* orthorhombic Al3Cu2CoZrSc2 (space group Amm2), (010) face, 17.0 Å thin film: GGA-PBEsol computed electronic band gap 0.00 eV
* monoclinic FeCr3As4 (space group P2/m): r²SCAN μ_Fe 3.04 μB
* GeSb2Te4(0001) (R-3m)/IrF3(01-12) (R-3c) stack: r2SCAN+rVV10 with HSE06 band edges valence band step from the substrate to the film 1.09 eV
* monoclinic AuMnTe4 (space group P2/m): r2SCAN with spin–orbit coupling magnetic anisotropy energy density 3.44 MJ/m³, magnetocrystalline anisotropy (MCA) 3.6 meV per magnetic atom, magnetic anisotropy field H_K 31 T, magnetic hardness parameter 7.37, upper limit of the energy product 16 kJ/m³, spin contribution to the magnetization 0.28 T
* orthorhombic MnMgBaTe3 (space group Cmcm): r2SCAN+rVV10 electron band mass 0.57 m_e
* orthorhombic Mo2WTaP4 (space group Fmm2): vdW-DF2 D(E) averaged from about 0.2 eV below to about 0.2 eV above E_F 0.474 states/eV per atom
* ZnV2O6 (space group C2): PBEsol0 computed widest gap in the density of states around E_F 4.844 eV, computed E_LUMO − E_HOMO 4.844 eV [lab value: ZnV2O6 (C2/m): band gap 2.09 eV (powder, diffuse reflectance)]
* tetragonal Ti2Pr2O5S2 (space group I4/mmm), (107) face, S termination above PrO, Ti, S, O, O, O, PrO and Ti, from the bulk band edges: r²SCAN (remark: 4f levels left out) CBM depth below vacuum 5.39 eV
* β-Sr2SiO4, Na_Sr center (8-fold site), 1-in-8 replacement: SevenNet-l3i5 (machine-learned potential) ΔE_sub 4.41 eV
* tetragonal Zn2AuRu (space group P4/mmm): r²SCAN bare conduction-electron plasma energy E_p 5.17 eV, lowest bare plasma energy over all polarisations 4.94 eV, plasmonic figure of merit −ε′/ε″ at 633 nm 0.23, solar absorptance of an opaque sample 40 %, visible light transmission (VLT) through a 10 nm film 26 %, spectral width of the hyperbolic regime 0.00 eV
* Ca4ZrTa3N8 (space group R-3m): r²SCAN formation energy per atom -1.52 eV/atom
* monoclinic PuFeCsCl6 (space group C2): r2SCAN+U formation energy per atom -2.00 eV/atom
* orthorhombic TiLaO2N (space group I2_12_12_1): r²SCAN maximum electronic contribution to the Pockels coefficient 0.76 pm/V
* monoclinic ZrY5Sb6 (space group C2/m): r2SCAN+rVV10 resistivity–mean free path product along the worst axis 39.1 ×10⁻¹⁶ Ω m²
* CuAu-I ordered In0.5Ga0.5As (space group P-4m2), C_As-H_i associate, long-range-ordered alloy: HSE06 (remark: shallow levels aren't counted) only stable charge state 0 e
* orthorhombic In8FeMn3Cu4O20 (space group Pmm2): r²SCAN angle away from parallel or antiparallel alignment for the spiral's nearest rotating spins 81 deg
* CaMgAu2Sn (space group I-4m2): r²SCAN D_calc 8.340 g/cm^3, ⟨d_NN⟩ 2.849 angstrom, unit-cell edge length a 4.332 angstrom, cell length c 12.24 angstrom, mean distance between the calcium site and the 16 closest atoms 3.547 angstrom
* tetragonal VNbSr2O6 (space group I4/m): r2SCAN+U rms displacement of O along c at 298 K 0.088 angstrom, r.m.s. amplitude of thermal vibration of O transverse to the c-axis at T = 298 K 0.086 angstrom
* NaCl(110) (Fm-3m)/LaFeO3(100) (Pnma) stack: r2SCAN+rVV10 with HSE06 band edges valence band step from the substrate to the film -1.23 eV, conduction band step from the substrate to the film 1.79 eV
* rhombohedral Al2ZnBa (space group R3m): r²SCAN zz component of the Ba electric-field-gradient tensor in its principal axis system -4.74 ×10²¹ V/m², barium electric field gradient (EFG) asymmetry parameter 0.00, absolute value of the nuclear quadrupole coupling constant of barium 27.1 MHz, highest-frequency Ba NQR line 13.5 MHz, zz component of the Zn electric-field-gradient tensor in its principal axis system 3.73 ×10²¹ V/m², zinc electric field gradient (EFG) asymmetry parameter 0.00
* tetragonal InAgPt2 (space group P4/mmm): r²SCAN reflectivity at 450 nm 53 %, reflectivity at 550 nm 57 %, reflectivity at 633 nm 60 %, reflectivity at 650 nm 61 %
* rhombohedral IrAcH6 (space group R-3m), Ce_Ac center, 1-in-4 replacement: GGA-PBEsol total spin magnetic moment of the cell 1 μB, largest local spin magnetic moment μ_spin 0.960 μB
* SrZnF4(001) (I4_1/a)/Bi2S3(100) (Pnma) stack: r2SCAN+rVV10 with HSE06 band edges valence band step from the substrate to the film -3.40 eV, conduction band step from the substrate to the film 2.63 eV
* monoclinic SnSc6Si2Se3 (space group C2/m): r²SCAN absorptive part of the interband relative permittivity at 0.5 eV 21, absorptive part of the interband relative permittivity at 0.75 eV 17, absorptive part of the interband relative permittivity at 1 eV 17, absorptive part of the interband relative permittivity at 1.25 eV 18, absorptive part of the interband relative permittivity at 1.5 eV 18, absorptive part of the interband relative permittivity at 2 eV 13
* PdTe2(0001) (P-3m1) on top of Na3Sb(0001) (P6_3/mmc): r2SCAN+rVV10 minimum interfacial distance 3.03 angstrom, interface dipole potential step ΔV 1.93 eV
* Hf2Pt9Ag (space group P4/mmm): r²SCAN ε_1 at 633 nm 11, absorptive part ε_2 of the complex permittivity for 633 nm light 37
* rhombohedral ScSn2SbS5 (space group R3m): r2SCAN+rVV10 lowest optical-branch frequency at the BZ center (negative for an imaginary mode) 23.46 cm-1
* BaSr2Te3 (space group Immm): r2SCAN+rVV10 mean Bader effective charge Q_B of Ba 1.40 e, mean Bader effective charge Q_B of Sr 1.49 e, mean Bader effective charge Q_B of Te -1.46 e
* BaIr4Bi12 (space group Im-3): r2SCAN+rVV10 bulk elastic modulus 86 GPa
* film of MnGa(001) (P4/mmm) on Sb2Se3(100) (Pnma): r2SCAN+rVV10 with HSE06 band edges (remark: this method failed a lab check: a barrier's change between two metals on one substrate) Schottky barrier to the conduction band 0.60 eV, Schottky barrier to the valence band 0.74 eV
* trigonal ScAcSeO6 (space group P312), with the lattice vectors of AcScTeO6: HSE12+SOC computed electronic band gap 4.19 eV
* Mg3ZrCo8 (space group R3m): r²SCAN magnetization 0.86 T, spin polarization of the density of states at the Fermi level -60 %